Boltzmann equation in PET-MAD, on a structure that the potential relaxed and DFT didn't predicts that BaZnI4 (space group I41/a) (temperature: 300) has a share of the lattice thermal conductivity that is tunnelling between modes at 300 K by the Boltzmann equation in a learned potential of 22 %, a share of the heat-carrying phonons' scattering that is by four-phonon collisions at 300 K by the Boltzmann equation in a learned potential of 15 % and a free path beyond which half of the heat is carried at 300 K by the Boltzmann equation in a learned potential of 8.2 nm.
DFT (PBE) gives ordered Mg0.5Hg0.5S (space group P-4m2) (+1% (001) biaxial strain) a volume of 25.0 Å³ per atom.
Measurements on BaO (Fm-3m) at ambient pressure find a shear modulus of 36.7 GPa, a C12 of 48.1 GPa (single crystal, 293 K, ultrasonic) and a C44 of 35.5 GPa (single crystal, 293 K, ultrasonic). Measurements on BaO (rock salt, Fm-3m) at ambient pressure find a Poisson's ratio of 0.297 (298 K, adiabatic, Hill average of single-crystal constants, ultrasonic pulse). Measurements on BaO (rocksalt, Fm-3m) at ambient pressure find a C11 of 121 GPa. PET-OMAD-S (machine-learned potential) predicts that rock-salt BaO (space group Fm-3m) (at 1.5 GPa) has a shear modulus (Hill average) of 39.19 GPa, a Young's modulus (Hill average) of 100.7 GPa, an elastic constant C11 of 145.4 GPa, an elastic constant C12 of 44.34 GPa, an elastic constant C44 of 33.02 GPa and a Poisson's ratio (Hill average) of 0.285.
DFT (PBEsol) predicts that AlBP2 (space group P-4m2) has a volume of 15.7 Å³ per atom.
As measured, Na3Ir(NO2)6 (R-3m) has a volume of 12.34 Å³/atom (diffraction). DFT (r2SCAN) predicts that Na3Ir(NO2)6 (space group R-3m) has a volume of 12.2 Å³ per atom.
DFT (r2SCAN) gives HfZrC (space group R3m) a density of states within about 0.2 eV of the Fermi level of 0.545 states/eV per atom and a mean Fermi velocity of 3.839 10⁵ m/s.
DFT (r2SCAN) predicts that Ho2SbTe (space group P-6m2) has a density of 8.09 g/cm³, an energy above competing phases of 32 meV/atom and a states at Fermi level of 0.35 per eV per atom.
r2SCAN, of the electrons alone predicts that KNaPdTe2 (space group Cmc21) has a refractive index of 2.763 and a birefringence of 1.236.
DFT (r2SCAN) predicts that TaAl2Si (space group I4/mmm) has a magnetic moment of 0.00 μB per atom.
In experiments on NaHS (R-3m), the density is 1.79 g/cm³ (298 K). DFT (r2SCAN) gives NaHS (space group R3m) a density of 1.83 g/cm³, an energy above competing phases of -88 meV/atom and a cohesive energy of 2.93 eV/atom.
r2SCAN with spin-orbit coupling gives CsTlBr2 (space group Amm2) a spin splitting at the conduction edge in r2SCAN of 351 meV, a share of the valence edge's spins on one axis in r2SCAN of 50 %, a spin splitting at the valence edge in r2SCAN of 12 meV, a Rashba coefficient of the valence edge in r2SCAN of 0.26 eV Å and a valley splitting of the valence edge in r2SCAN of 0.000 meV.
Measurements on IrO2 (P42/mnm) find a highest zone-centre phonon of 752 cm⁻¹ (rutile, Raman scattering). DFT (PBEsol) predicts that rutile-type IrO2 (remark: without LO-TO splitting) has a highest zone-center phonon of 758 cm⁻¹.
DFT (r2SCAN) gives KCdScTe3 (space group Cmcm) a density of 4.85 g/cm³, an energy above competing phases of 45 meV/atom and a cohesive energy of 3.26 eV/atom.
DFT (LDA) predicts that AgPd2AuSb2 (space group P3m1) (remark: doubtful: it includes the strain energy of another functional's geometry) has a formation energy of -0.09 eV per atom.
DFT (r2SCAN) gives AcPd2Zn2 (space group I4/mmm) a density of 9.30 g/cm³, an energy above competing phases of 12 meV/atom, a cohesive energy of 3.60 eV/atom and a states at Fermi level of 0.45 per eV per atom.
r2SCAN+rVV10 predicts that SrAuBi (space group P4/nmm) has a density of 9.24 g/cm³, a cohesive energy of 3.47 eV/atom and a states at Fermi level of 0.198 per eV per atom.
DFT (PBE) gives KCuCl2 (space group I-42d) a volume of 25.6 Å³ per atom.
DFT (r2SCAN) gives Ba2ZrS4 (space group Cmce) a magnetic moment of 0.00 μB per atom.
r2SCAN+U+rVV10 predicts that Cs2LiMn3Cl12 (space group C2/m) has a volume of 27.2 Å³ per atom.
PBEsol with the coupling to phonons gives RaAg2Tl (space group Pmma) a Sommerfeld coefficient γ of 7.48 mJ/(mol K²).
DFT (r2SCAN) predicts that YB6 (space group Pm-3m) has a highest vibration at Γ, without the longitudinal shift of 1347 cm⁻¹, a lowest optical vibration of 117 cm⁻¹ and a root-mean-square frequency of the vibrations of 705 cm⁻¹.
DFT (PBE) gives Sc3Ir3Si4 (space group Im-3m) a density of 7.88 g/cm³, an energy above competing phases of 443 meV/atom, a cohesive energy of 5.86 eV/atom and a states at Fermi level of 0.48 per eV per atom.
Experiment gives RuSi (Pm-3m) a = 2.9 Å (α, CsCl type) and a density of 8.5 g/cm³ (β, B2). DFT (PBEsol) gives CsCl-type RuSi (space group Pm-3m) a lattice constant a of 2.911 Å, a density of 8.694 g/cm³, a mean distance to the nearest neighbour of 2.521 Å and a mean distance from Si to its 8 nearest neighbours of 2.521 Å.
PET-OMAD-S (machine-learned potential) predicts that InBAs2 (space group P-4m2) (remark: without LO-TO splitting) has a highest zone-center phonon of 566 cm⁻¹.